Calculated properties

Crystal  Space group  Case  Theory  Remark  Result  expt.
ZrTi3O8  P1  +0.5% biaxial strain in the (001) plane  GGA-PBE  doubtful  directionally averaged hole effective mass (harmonic mean) 2.940 m_0  -
rhombohedral PtHfZrSe₆  R3  -  GGA-PBE  -  computed band gap 0.62 eV  -
silver subfluoride (Ag₂F)  -  +2% uniaxial strain along [1-100]  r²SCAN  -  average volume per atom 14.9 Å³/atom  unstrained Ag2F (P-3m1): volume 14.56 Å³/atom (diffraction)
tetragonal WNaO₂N  P4mm  -  r²SCAN  -  net spin moment 0.00 μ_B/atom  -
cubic TcSc  Pm3̄m  -  r²SCAN  the magnetic order is undecided  maximum magnetic moment on an individual atom 0.90 μB; saturation magnetization 0.34 T; magnitude of the spin polarisation of the Fermi-level density of states 41 %; energy gain of the FM state over the most stable alternative spin configuration 2 meV per magnetic atom  -
triclinic RbB₂F₇  P1  -  r2SCAN+rVV10  -  formation energy per atom -3.17 eV per atom  -
rhombohedral ArNi₂O₄  R3̄m  -  r2SCAN+rVV10  -  mass density 3.63 g/cm^3; E_coh 3.81 eV per atom  -
hexagonal Ag₄GeTe₃  P6₃/mmc  -  GGA-PBE  -  formation energy per atom -0.04 eV per atom  -
triclinic SnSbSeF₃  P1  -  r²SCAN  -  mass density 4.80 g/cm^3; E_coh 3.58 eV per atom  -
rhombohedral Zn₅Se₄S  R3m  -  r²SCAN  -  average volume per atom 22.1 Å³/atom  -
Tl2I3Br  I4mm  -  DD-RSH-CAM with spin-orbit coupling  -  computed band gap 2.35 eV  -
orthorhombic MoWO₆  Pmn2₁  -  LDA  doubtful: it includes the strain energy of another functional's geometry  formation energy per atom -2.33 eV per atom  -
monoclinic V₂BaO₆  C2/m  -  r2SCAN+rVV10  -  formation energy per atom -2.82 eV per atom  V2BaO6 (C222): formation enthalpy -2282 kJ/mol (298 K)
hexagonal Nb₂VHfN₄  P6̄m2  -  r²SCAN  -  elastic tensor component C33 655.0 GPa; elastic tensor component C44 153.0 GPa; Poisson's ratio from the Hill-averaged bulk and shear moduli 0.250; v_L (polycrystal) 7.705 km s⁻¹; aggregate shear-wave velocity V_S 4.448 km s⁻¹; elastic Debye temperature θ_D 674.2 K  -
hexagonal Fe₃W₂Si  P6₃/mmc  no spin  r²SCAN  -  mass density 13.04 g/cm^3; E_coh 5.67 eV per atom; total density of states (TDOS) at E_F 1.659 per eV per atom  -
rhombohedral Sb₂Se₂Te  R3m  freestanding sheet, 1 layer  r2SCAN+rVV10  doubtful  E_vac − E_CBM 4.72 eV  -
CaZn5  P6/mmm  -  isotropic Eliashberg theory in PBEsol  -  isotropic Eliashberg T_c 0.3 K  -
monoclinic TaAlO₄  P2/c  -  r²SCAN  -  mass density 7.50 g/cm^3; E_hull (compound itself excluded from the hull) 8 meV/atom; E_coh 7.02 eV per atom  TaAlO4 (alumotantite, Pbcn): density 7.47 g/cm³
NiSiF6  R-3  -  GGA-PBE  -  formation energy per atom -2.57 eV per atom  -
trigonal TiZr₂C₃  P3̄m1  -  GGA-PBEsol  -  resistivity ρ at 300 K 16.6 μΩ cm  -
rhombohedral GaBaH₅  R32  -  GGA-PBE  -  formation energy per atom -0.23 eV per atom  -
fluorite-type Al₂Pt  Fm3̄m  -  r²SCAN  -  electron-phonon coupling constant λ 0.432; conduction-electron mean free path at 300 K 13.19 nm  -
tetragonal CaBeC₂O₆  I4̄2d  -  r²SCAN  -  average volume per atom 10.2 Å³/atom  -
tetragonal NiLiGe  P4/nmm  no spin  GGA-PBE  -  average volume per atom 15.4 Å³/atom  -
hexagonal Cd₂Sr  P6₃/mmc  -  PBEsol with the coupling to phonons  -  electronic specific heat coefficient γ 5.77 mJ/(mol K²)  -
PdZrF6  R-3  -  r²SCAN  -  mass density 4.18 g/cm^3; E_hull (compound itself excluded from the hull) 39 meV/atom; E_coh 4.90 eV per atom  -
rock-salt ZrC  Fm3̄m  -  GGA-PBEsol  -  average volume per atom 12.7 Å³/atom  volume 12.98 Å³/atom (298 K, diffraction)
orthorhombic GaSc₂N₃  Immm  -  GGA-PBEsol  -  incompressibility 213 GPa  -
trigonal InAg₂Au  P3̄m1  -  r²SCAN  -  DOS near E_F (about ±0.2 eV) 0.283 states/eV per atom; mean magnitude of the group velocity on the Fermi surface 11.05 10⁵ m/s  -
B2NP  P3m1  +2.4% uniaxial strain along [1-100]  GW (G0W0 from PBE)  -  computed band gap 1.08 eV  -
pyrite-type PtAs₂  -  -  PET-OMAD-S (machine-learned potential)  -  incompressibility 143 GPa  bulk modulus 224 GPa (cubic pyrite, powder, synchrotron X-ray diffraction in diamond anvil cell)
hexagonal SnCdS₂  P6̄m2  -  GGA-PBEsol  -  average volume per atom 25.9 Å³/atom  -